wurtsalt ZrZnN2 (space group P3m1, trigonal) by harmonic phonons in HSE06 (as a correction to r2SCAN's) -> lattice vibrational entropy at 298 K from HSE06 harmonic phonons 81.2 J/(mol K), HSE06 harmonic constant-volume heat capacity C_V at 298 K 77.2 J/(mol K), high-to-low edge ratio of the lowest-lying vibrational band gap with the HSE06 hybrid functional (1 for a gapless spectrum) 1.12, maximum HSE06 phonon frequency at Γ (no NAC) 696 cm-1, HSE06 most negative phonon frequency (0 if no imaginary modes) 0 cm-1, lowest zone-center optical phonon frequency (HSE06, imaginary shown as negative) 103 cm-1
cubic PbCa6O8 (space group Fm-3m, cubic) by harmonic phonons in HSE06 (as a correction to r2SCAN's) -> lattice vibrational entropy at 298 K from HSE06 harmonic phonons 315 J/(mol K), HSE06 harmonic constant-volume heat capacity C_V at 298 K 312 J/(mol K), high-to-low edge ratio of the lowest-lying vibrational band gap with the HSE06 hybrid functional (1 for a gapless spectrum) 1.01, maximum HSE06 phonon frequency at Γ (no NAC) 520 cm-1, HSE06 most negative phonon frequency (0 if no imaginary modes) 0 cm-1, lowest zone-center optical phonon frequency (HSE06, imaginary shown as negative) 123 cm-1
rhombohedral WMn3O6 (space group R-3, rhombohedral) by harmonic phonons in HSE06 (as a correction to r2SCAN's, with PBEsol+U's Born charges) -> lattice vibrational entropy at 298 K from HSE06 harmonic phonons 223 J/(mol K), HSE06 harmonic constant-volume heat capacity C_V at 298 K 199 J/(mol K), high-to-low edge ratio of the lowest-lying vibrational band gap with the HSE06 hybrid functional (1 for a gapless spectrum) 1.1, maximum HSE06 phonon frequency at Γ (no NAC) 832 cm-1, HSE06 most negative phonon frequency (0 if no imaginary modes) 0 cm-1, lowest zone-center optical phonon frequency (HSE06, imaginary shown as negative) 65 cm-1
orthorhombic GaBiO3 (space group Pcca, orthorhombic) by harmonic phonons in HSE06 (as a correction to r2SCAN's) -> lattice vibrational entropy at 298 K from HSE06 harmonic phonons 118.5 J/(mol K), HSE06 harmonic constant-volume heat capacity C_V at 298 K 99.0 J/(mol K), high-to-low edge ratio of the lowest-lying vibrational band gap with the HSE06 hybrid functional (1 for a gapless spectrum) 1.07, maximum HSE06 phonon frequency at Γ (no NAC) 750 cm-1, HSE06 most negative phonon frequency (0 if no imaginary modes) 0 cm-1, lowest zone-center optical phonon frequency (HSE06, imaginary shown as negative) 13 cm-1
rhombohedral lithium orthomolybdate (Li2MoO4) (space group R-3, rhombohedral) by harmonic phonons in HSE06 (as a correction to r2SCAN's) -> lattice vibrational entropy at 298 K from HSE06 harmonic phonons 130.2 J/(mol K), HSE06 harmonic constant-volume heat capacity C_V at 298 K 126.0 J/(mol K), high-to-low edge ratio of the lowest-lying vibrational band gap with the HSE06 hybrid functional (1 for a gapless spectrum) 1.14, maximum HSE06 phonon frequency at Γ (no NAC) 955 cm-1, HSE06 most negative phonon frequency (0 if no imaginary modes) 0 cm-1, lowest zone-center optical phonon frequency (HSE06, imaginary shown as negative) 60 cm-1; vs expt.: standard entropy 30 cal/(mol K) (298 K), heat capacity 132.4 J/(mol K) (298.15 K, low-temperature calorimetry)
orthorhombic FeLa3O6 (space group Cmc2_1, orthorhombic) by harmonic phonons in HSE06 (as a correction to r2SCAN's, with PBEsol+U's Born charges) -> lattice vibrational entropy at 298 K from HSE06 harmonic phonons 236 J/(mol K), HSE06 harmonic constant-volume heat capacity C_V at 298 K 207 J/(mol K), high-to-low edge ratio of the lowest-lying vibrational band gap with the HSE06 hybrid functional (1 for a gapless spectrum) 1.06, maximum HSE06 phonon frequency at Γ (no NAC) 653 cm-1, HSE06 most negative phonon frequency (0 if no imaginary modes) 0 cm-1, lowest zone-center optical phonon frequency (HSE06, imaginary shown as negative) 68 cm-1
orthorhombic Tm2EuO4 (space group Pnma, orthorhombic) by harmonic phonons in HSE06 (as a correction to r2SCAN's, with PBEsol+U's Born charges) -> lattice vibrational entropy at 298 K from HSE06 harmonic phonons 174.3 J/(mol K), HSE06 harmonic constant-volume heat capacity C_V at 298 K 146.3 J/(mol K), high-to-low edge ratio of the lowest-lying vibrational band gap with the HSE06 hybrid functional (1 for a gapless spectrum) 1.09, maximum HSE06 phonon frequency at Γ (no NAC) 618 cm-1, HSE06 most negative phonon frequency (0 if no imaginary modes) 0 cm-1, lowest zone-center optical phonon frequency (HSE06, imaginary shown as negative) 52 cm-1
rhombohedral Mg2Cu3SbO6 (space group R-3c, rhombohedral) by harmonic phonons in HSE06 (as a correction to r2SCAN's) -> lattice vibrational entropy at 298 K from HSE06 harmonic phonons 238 J/(mol K), HSE06 harmonic constant-volume heat capacity C_V at 298 K 228 J/(mol K), high-to-low edge ratio of the lowest-lying vibrational band gap with the HSE06 hybrid functional (1 for a gapless spectrum) 1.01, maximum HSE06 phonon frequency at Γ (no NAC) 771 cm-1, HSE06 most negative phonon frequency (0 if no imaginary modes) 0 cm-1, lowest zone-center optical phonon frequency (HSE06, imaginary shown as negative) 52 cm-1